Calculated properties

At the r2SCAN level, Pd6Au5Bi in Immm, No. 71 shows an energy above hull (E_hull) of 0.0 meV/atom, a cohesive energy of the solid of 3.82 eV atom⁻¹, a total density of states (TDOS) at EF of 0.30 per eV per atom, a bare linear specific-heat coefficient γb of 8.5 mJ/(mol K²), a density of 15.11 g/cm3 and a spin-orbit-corrected formation energy per atom of -0.141 eV atom⁻¹. According to r2SCAN, La2Pt6ZnB in R-3m, No. 166 has an energy above hull (E_hull) of 14 meV/atom, a cohesive energy of the solid of 5.92 eV atom⁻¹, a total density of states (TDOS) at EF of 0.28 per eV per atom, a bare linear specific-heat coefficient γb of 6.6 mJ/(mol K²), a density of 13.74 g/cm3 and a spin-orbit-corrected formation energy per atom of -0.925 eV atom⁻¹. According to r2SCAN, Gd2O3 in Ia-3 has a vib. entropy (50 K) of 9.0 J/(mol K), a vib. entropy (100 K) of 31.5 J/(mol K), a vib. entropy (200 K) of 78.5 J/(mol K), a vib. entropy (298 K) of 117.0 J/(mol K), a vib. entropy (600 K) of 195.5 J/(mol K) and a vib. entropy (1000 K) of 257.5 J/(mol K). As measured, it has a standard entropy of 150.6 J/(mol K) (298.15 K, low-temperature calorimetry). According to r2SCAN, HfTiIrPd in F-43m has an energy above hull (E_hull) of 120 meV/atom, a cohesive energy of the solid of 6.33 eV atom⁻¹, a total density of states (TDOS) at EF of 0.88 per eV per atom, a bare linear specific-heat coefficient γb of 8.32 mJ/(mol K²), a density of 13.18 g/cm3 and a spin-orbit-corrected formation energy per atom of -0.764 eV atom⁻¹. At the PBEsol+DMFT level, RuCoNi2 in R-3m shows a Sommerfeld constant of 47.36 mJ/(mol K²). At the r2SCAN level, ZrNbFe4 in P-3m1 shows an energy above hull (E_hull) of 13 meV/atom, a cohesive energy of the solid of 5.23 eV atom⁻¹, a total density of states (TDOS) at EF of 0.74 per eV per atom, a bare linear specific-heat coefficient γb of 10.44 mJ/(mol K²) and a density of 7.86 g/cm3. According to r2SCAN, Au10In3 with Sb on 3 of 6 In sites (remark: it fails the test of stability) has a volume change relative to the constituent elements of -5.54 %, a formation enthalpy of -0.0235 eV/atom and a reaction energy for formation from competing phases of 0.053 eV/atom. According to r2SCAN, IrPd5Al6 in Immm, No. 71 has an energy above hull (E_hull) of 47 meV/atom, a cohesive energy of the solid of 5.00 eV atom⁻¹, a total density of states (TDOS) at EF of 0.35 per eV per atom, a bare linear specific-heat coefficient γb of 10.1 mJ/(mol K²), a density of 8.70 g/cm3 and a spin-orbit-corrected formation energy per atom of -0.890 eV atom⁻¹. According to r2SCAN, Ca4SbAsO in I4mm has a vib. entropy (50 K) of 21.7 J/(mol K), a vib. entropy (100 K) of 74.9 J/(mol K), a vib. entropy (200 K) of 164.5 J/(mol K), a vib. entropy (298 K) of 226.8 J/(mol K), a vib. entropy (600 K) of 343.7 J/(mol K) and a vib. entropy (1000 K) of 431.9 J/(mol K). According to r2SCAN, YRh2Zn3 in Cmcm, No. 63 has an energy above hull (E_hull) of 45 meV/atom, a cohesive energy of the solid of 3.78 eV atom⁻¹, a total density of states (TDOS) at EF of 0.44 per eV per atom, a bare linear specific-heat coefficient γb of 6.18 mJ/(mol K²) and a density of 8.04 g/cm3. At the r2SCAN+rVV10 level, a-Te0.7Ga0.23Sb0.07 (remark: a learned potential made the glass) shows a phonon contribution to the entropy at 300 K of 5.63 k_B per atom and a phonon zero-point energy of 20.0 meV/atom. According to PBEsol, K2HfNbO6 in Fm-3m, No. 225 has a lowest zone-centre optic mode frequency (negative when imaginary) of 152.9 cm^-1, a direction-averaged CLTE at 300 K of 4.782 ppm/°C, an average Grüneisen parameter at 300 K of 0.922, a constant-pressure heat capacity at 300 K of 213.0 J/(mol K) and an entropy at 298.15 K of 238.0 J/(mol K).